| crystal | space group | system | experiment | functional | bulk modulus K [GPa] |
|---|---|---|---|---|---|
| CdTe2 | Pa-3, cubic | - | - | r²SCAN | 43 |
| Ir3Si | Pm-3m | - | - | GGA-PBE | 302 |
| CdMgZn2O4 | Pm, monoclinic | - | - | MACE-MPA-0 (machine-learned potential) | 108 |
| MgGeN2 | R-3m, rhombohedral | +1.6% uniaxial strain along [0001] | - | GGA-PBEsol | 187 |
| BaMg2Bi2 | C2/m | - | - | GGA-PBEsol | 36 |
| ZrOSe | R-3m, rhombohedral | - | - | r2SCAN+rVV10 | 52 |
| Bi | P63/mmc, hexagonal | - | Bi (R-3m): bulk modulus 32 GPa (298 K) | GGA-PBEsol | 61 |
| cristobalite-type BPO4 | I-4, tetragonal | +1% biaxial strain in the (100) plane | BPO4 (I-4): bulk modulus 56 GPa (powder, high-pressure X-ray diffraction) | GGA-PBEsol | 53 |
| ThIrPtB | P3212, trigonal | - | - | r²SCAN | 177 |
| hcp Zn | - | - | bulk modulus 69.6 GPa (polycrystal, 293 K) | r²SCAN | 76 |
| ordered Si0.5Ge0.5 | R-3m, rhombohedral | - | - | PET-OMAD-S (machine-learned potential) | 76 |
| O3-NaRhO2 | - | - | - | GGA-PBEsol | 130 |
| InAl2P2As | I-4m2, tetragonal | - | - | PET-OMat-S+D3(BJ) (machine-learned potential) | 76 |
| TlTi2SbO6 | R3, rhombohedral | - | - | r2SCAN+rVV10 | 39 |
| ordered Ga0.5Al0.5N | P3m1, trigonal | +2% biaxial strain in the (11-20) plane | - | GGA-PBEsol | 173 |
| hexagonal diamond Sn | P63/mmc, hexagonal | - | Sn (I41/amd): bulk modulus 52.3 GPa | GGA-PBE | 34 |